Simulation summary

MgCuAl3Sb4 (P-43m)
functional: r²SCAN+rVV10
volume: 27.2 Å³ per atom

zinc-blende aluminium arsenide, under uniaxial strain of +4.5% in the [001] direction
functional: DFT (LDA)
volume: 22.7 Å³ per atom
experiment: unstrained AlAs (F-43m): volume = 22.67 Å³/atom (diffraction)

cubic niobium-three-tin
functional: DFT (r2SCAN)
lattice constant a: 5.305 Å
density: 8.841 g/cm³
mean distance to the nearest neighbour: 2.731 Å
shortest distance from Sn to its first shell of neighbours: 2.966 Å
longest distance from Sn to its first shell of neighbours: 2.966 Å
experiment: a = 5.293 Å (A15, cubic phase), density = 8.91 g/cm³ (x-ray lattice parameters)

γ-titanium monoaluminide (P4/mmm), under 4 GPa
functional: DFT (LDA)
lowest optical phonon at the zone centre (negative if imaginary): 285.9 cm⁻¹

NbBr5 (C2/m)
functional: hybrid DFT (HSE06)
calculated least direct gap: 2.48 eV

TiHfCP (P4/mmm)
functional: DFT (r2SCAN)
density of states within about 0.2 eV of the Fermi level: 0.360 states/eV per atom
mean Fermi velocity: 6.091 10⁵ m/s
shear modulus (Hill average): 123.6 GPa
Young's modulus (Hill average): 300.6 GPa
elastic constant C11: 318.0 GPa
elastic constant C12: 122.4 GPa

Rb2SnO2 (P212121)
functional: r²SCAN+rVV10 with independent particles and HSE06's gap, at 589 nm
birefringence at 589 nm, if that lies below the direct gap: 0.107
refractive index at 589 nm, if that lies below the direct gap: 2.02

HfSiC2 (P3m1), on the lattice of TiSiC2
functional: B3LYP
calculated smallest direct gap: 2.460 eV